Simulation summary

## NiSe3O9 (Cc)
DFT-HSE06 results
sizes of the largest moments within atomic spheres (Ni): 1.74 μB

## tetragonal intermetallic PtAu₂In (P4/mmm)
HISS results
calculated band gap: 0.0 eV

## MoSi2P4 (R3m)
DFT-r2SCAN results
calculated band gap: 0.7 eV

## hexagonal copper silicide (Cu₂Si) (P6̄2m)
DFT-r2SCAN results
bulk modulus: 151 GPa

## orthorhombic HgAgSI (Pmma), +2.4% biaxial strain in the (001) plane
DFT-PBEsol results
remark: doubtful: it relaxed to a cell whose proportions differ from the given one's by over 8%
volume: 29 Å³ per atom
experiment: unstrained HgAgSI (Pmma): volume = 29.06 Å³/atom (diffraction)

## tetragonal intermetallic CaGa₂Bi (P4/mmm)
DFT-r2SCAN results
interband ε2 (0.5 eV): 76
interband ε2 (0.75 eV): 93
interband ε2 (1 eV): 61
interband ε2 (1.25 eV): 36
interband ε2 (1.5 eV): 27
interband ε2 (2 eV): 21

## tetragonal barium zirconium oxide (Ba₄Zr₃O₁₀) (I4/mmm), chlorine atom occupying an oxygen lattice site, site 4e at 0 0 0.21
DFT-HSE06 results
remark: further charges may be stable
transition level above valence band (+1/0): 4.69 eV
transition level below conduction band (+1/0): 0.00 eV

## rhombohedral Al₃In₂AsSb₄ (R3m)
r2SCAN+SOC results
calculated band gap: 0.0 eV

## monoclinic intermetallic Ca₂Pd₆Ga (001) surface (C2/m), 17.6 Å film
DFT-r2SCAN results
surface energy: 1.0 J/m²

## orthorhombic bismuth niobium oxide (BiNbO₄) (Cmc2₁)
DFT-PBEsol results
volume: 14 Å³ per atom
experiment: BiNbO4 (P-1): volume = 13.55 Å³/atom (diffraction)

## BiCrIrO6 (P42nm)
r2SCAN+U results
shear modulus: 84.3 GPa
Young's modulus: 220 GPa
Poisson ratio: 0.30
density: 8.77 g/cm³
hydrostatic bulk modulus: 182 GPa
universal anisotropy index: 2.6

## monoclinic indium selenide (In₂Se) (C2/m)
DFT-PBEsol results
volume: 26 Å³ per atom

## In4AlP4Sb (Imm2), +1.5% biaxial strain in the (001) plane
DFT-r2SCAN results
remark: doubtful
extinction coefficient at 589 nm: 0.403

## hexagonal gadolinium silver germanide (GdAgGe) (P6̄2m)
vdW-DF3-opt2 results
net magnetic moment: 2.3 μB per atom

## YAG (Al₅Y₃O₁₂)
DFT-PBEsol results
isotropic shear modulus: 106 GPa
isotropic Young's modulus: 266 GPa
isotropic Poisson's ratio: 0.254
elastic constant C11: 320 GPa
elastic constant C12: 111 GPa
elastic constant C13: 111 GPa
experiment: shear modulus = 115.7 GPa (ceramic), Young's modulus = 283.6 GPa (ceramic), Poisson's ratio = 0.25 (garnet, single crystal, average from measured elastic constants, Brillouin scattering), C11 = 333 GPa (cubic), C12 = 110.7 GPa (ultrasonic velocities)

## hexagonal intermetallic ScNbNi₄Al₂ (P6̄m2)
SevenNet-l3i5 (machine-learned potential) results
shear modulus (Hill average): 49.45 GPa
Young's modulus (Hill average): 134.0 GPa
elastic constant C11: 223.0 GPa
elastic constant C12: 134.1 GPa
elastic constant C13: 106.6 GPa
elastic constant C33: 246.7 GPa